Computed values

When trigonal Rh3Zn2Sb [P-3m1, #164] (+1% uniaxial strain parallel to [11-20]) is calculated with PBEsol+DMFT, the linear specific heat coefficient γ is 8.070 mJ/(mol K²).

When In6GaBi2 [C2/m] is calculated with r2SCAN+rVV10, the energy above the convex hull is 67 meV per atom, the atomization energy per atom is 2.62 eV per atom, the DOS at the Fermi level is 0.44 per eV per atom, the bare Sommerfeld coefficient is 9.27 mJ/(mol K²), the ρ_calc is 8.01 g/cm³ and the ΔE_f with SOC is 0.049 eV per atom.

When LiSrPO4 [P61] is calculated with a learned potential, quasi-harmonic to first order, at constant pressure, without any electrons' part, on a structure that the potential relaxed and DFT didn't, the molar heat capacity C_p at room temperature using a machine-learning force field is 119.7 J/(mol K).

When orthorhombic Ca3Pt2Au [Cmmm, #65] is calculated with DFT (r2SCAN), the energy above the convex hull is 33 meV per atom, the atomization energy per atom is 4.42 eV per atom, the DOS at the Fermi level is 0.28 per eV per atom, the bare Sommerfeld coefficient is 3.96 mJ/(mol K²), the ρ_calc is 9.01 g/cm³ and the ΔE_f with SOC is -0.863 eV per atom.

When Nd2(C3H2O6)3·6H2O [R32] is calculated with r2SCAN+rVV10, the heat capacity at 50 K and constant volume is 122 J/(mol K), the heat capacity at 100 K and constant volume is 270 J/(mol K), the heat capacity at 200 K and constant volume is 482 J/(mol K), the heat capacity at 298 K and constant volume is 641 J/(mol K), the heat capacity at 600 K and constant volume is 922 J/(mol K) and the heat capacity at 1000 K and constant volume is 1086 J/(mol K).

We ran DFT (r2SCAN) on SrPd2Au [R-3m] and found that its energy above the convex hull is 0.0 meV per atom, its atomization energy per atom is 4.00 eV per atom, its DOS at the Fermi level is 0.29 per eV per atom, its bare Sommerfeld coefficient is 2.68 mJ/(mol K²), its ρ_calc is 10.24 g/cm³ and its ΔE_f with SOC is -0.641 eV per atom.

We ran r2SCAN, quasi-harmonic to first order, at constant pressure, with the electrons' part, if any on rhombohedral LaAgO2 [R-3m, #166] and found that its C_P (r²SCAN, T = 300 K) is 86.4 J/(mol K).

We ran DFT-PBEsol on rhombohedral GeHfO3 [R3m, #160] and found that its lowest zone-center optical phonon frequency (negative if imaginary) is 161.0 cm-1, its average ε_∞ is 4.927, its mean linear expansion coefficient α at room temperature is 2.958 ppm/K, its average Grüneisen parameter at room temperature is 0.434, its heat capacity C_p at room temperature is 100.60 J/(mol K) and its third-law entropy at 298.15 K is 115.85 J/(mol K).

When tetragonal TaPdZn2 [P4/mmm, #123] is calculated with DFT (r2SCAN), the energy above the convex hull is 112 meV per atom, the atomization energy per atom is 4.01 eV per atom, the DOS at the Fermi level is 0.37 per eV per atom, the bare Sommerfeld coefficient is 3.48 mJ/(mol K²), the ρ_calc is 11.69 g/cm³ and the ΔE_f with SOC is -0.255 eV per atom.

We ran r2SCAN+rVV10 on ZnAlSb2 [I-42d] and found that its energy above the convex hull is 108 meV per atom, its atomization energy per atom is 2.79 eV per atom, its DOS at the Fermi level is 0.59 per eV per atom, its bare Sommerfeld coefficient is 5.52 mJ/(mol K²), its ρ_calc is 4.93 g/cm³ and its ΔE_f with SOC is -0.049 eV per atom.

When tetragonal Ti4FePt5 [P4/mmm, #123] is calculated with DFT (r2SCAN), the energy above the convex hull is 96 meV per atom, the atomization energy per atom is 6.00 eV per atom, the DOS at the Fermi level is 0.82 per eV per atom, the bare Sommerfeld coefficient is 19.3 mJ/(mol K²), the ρ_calc is 13.19 g/cm³ and the ΔE_f with SOC is -0.805 eV per atom.

We ran DFT (r2SCAN) on tetragonal CaPd2Ge2 [P4/nmm, #129] and found that its energy above the convex hull is 32 meV per atom, its atomization energy per atom is 4.31 eV per atom, its DOS at the Fermi level is 0.45 per eV per atom, its bare Sommerfeld coefficient is 5.30 mJ/(mol K²) and its ρ_calc is 7.04 g/cm³. Measurements on CaPd2Ge2 (I4/mmm) find a Sommerfeld coefficient of 8.8 mJ/(mol K²) (from 0.45 to 4.0 K, from the heat capacity, on a single crystal).

We ran PBEsol+DMFT on tetragonal Co3Cu [P4/mmm, #123] and found that its linear specific heat coefficient γ is 48.20 mJ/(mol K²).

When orthorhombic BaAg2In5 [Immm, #71] is calculated with DFT (r2SCAN), the energy above the convex hull is 30 meV per atom, the atomization energy per atom is 2.78 eV per atom, the DOS at the Fermi level is 0.33 per eV per atom, the bare Sommerfeld coefficient is 6.16 mJ/(mol K²) and the ρ_calc is 7.41 g/cm³.

We ran r2SCAN+rVV10 on RbGdTe4 [P4/nbm] and found that its heat capacity at 50 K and constant volume is 88.2 J/(mol K), its heat capacity at 100 K and constant volume is 127.8 J/(mol K), its heat capacity at 200 K and constant volume is 143.4 J/(mol K), its heat capacity at 298 K and constant volume is 147.0 J/(mol K), its heat capacity at 600 K and constant volume is 148.8 J/(mol K) and its heat capacity at 1000 K and constant volume is 149.4 J/(mol K).

We ran DFT (r2SCAN) on tetragonal Ti2Ir5GaB2 [P4/mbm, #127] and found that its energy above the convex hull is 48 meV per atom, its atomization energy per atom is 6.75 eV per atom, its DOS at the Fermi level is 0.36 per eV per atom, its bare Sommerfeld coefficient is 8.6 mJ/(mol K²), its ρ_calc is 14.82 g/cm³ and its ΔE_f with SOC is -0.703 eV per atom.